Computed values

At the optB86b-vdW level, rhombohedral Li2WO4 (R-3, No. 148) shows an a-axis length of 14.398 Å and a lattice parameter c of 9.612 Å. In the lab, Li2WO4 (R-3) shows a = 14.361 Å (trigonal, 300 K, powder XRD).

At the r²SCAN+rVV10 level, CsErCdTe3 (Cmcm) (at 300 K) shows a median phonon mean free path for heat conduction of 16 nm, a median group velocity of heat-carrying phonons of 1.3 km s⁻¹ and a median relaxation time τ of the heat carriers of 12 ps.

At the SCAN+rVV10 level, FeCo2Ga (Fm-3m) (-1.5% uniaxial strain along [111]) shows an average DOS within approximately ±0.2 eV of the Fermi level of 0.304 states/eV per atom, a mean Fermi speed of 5.810 10⁵ m/s, a spin polarisation near the Fermi level of 27.03 %, a largest local spin magnetic moment μ_spin of 2.870 μB, a strain energy per atom of 3.210 meV atom⁻¹ and a stress along the uniaxial loading direction (positive for tension) of -6.157 GPa.

According to DFT (r2SCAN), tetragonal Cs2Rb2Mg4Sb3As (I4mm, No. 107) (in the Cs2K2Mg4Sb3As lattice) has a bulk modulus B of 23 GPa.